Calculated properties

HSE run on tin monosulfide (SnS) (space group Amm2, orthorhombic) finished: calculated band gap with spin-orbit coupling = 0.00 eV [experiment: SnS (Pnma): band gap = 1.06 eV (single crystal, XPS and inverse photoemission)]
r²SCAN run on Hf-Ni-Al compound HfNiAl (space group P-62m, hexagonal) finished: calculated band gap with spin-orbit coupling = 0.00 eV
HSE run on LaIn0.375Y0.625O3 (space group Pnma, orthorhombic), substitutionally disordered alloy finished: calculated band gap with spin-orbit coupling = 5.45 eV
HSE run on Y0.875Sc0.125VO4 (space group I4_1/amd, tetragonal), substitutionally disordered alloy finished: calculated band gap with spin-orbit coupling = 4.44 eV, calculated gap bowing = 0.13 eV
r²SCAN run on IrZn8 (space group I4/mmm) finished: calculated band gap with spin-orbit coupling = 0.00 eV
r²SCAN run on TiIrGe (space group P-62c) finished: calculated band gap with spin-orbit coupling = 0.00 eV [experiment: TiIrGe (Pnma): band gap = 0 eV (a metal, no gap)]
HSE run on Cu2Cd0.625Zn0.375GeS4 (space group Pmn2_1, orthorhombic), substitutionally disordered alloy finished: calculated band gap with spin-orbit coupling = 1.70 eV, calculated gap bowing = 0.02 eV
r²SCAN run on Ca-Pd-Au compound Ca3Pd2Au4 (space group C2/m, monoclinic) finished: calculated band gap with spin-orbit coupling = 0.00 eV
HSE run on Ru-Hf-Sn compound Ru2HfSn (space group P4/mmm, tetragonal) finished: calculated band gap with spin-orbit coupling = 0.00 eV
r²SCAN run on iridium aluminum silicide (Ir2Al8Si) (space group C2/m, monoclinic) finished: calculated band gap with spin-orbit coupling = 0.00 eV
r2SCANh run on NaTl7Ti8W8O40F8 (space group Cm) finished: calculated band gap with spin-orbit coupling = 4.12 eV, density = 6.30 g/cm³, energy above competing phases = 32 meV/atom
r²SCAN run on yttrium iridium germanide (Y4Ir7Ge6) (space group Im-3m, cubic) finished: calculated band gap with spin-orbit coupling = 0.00 eV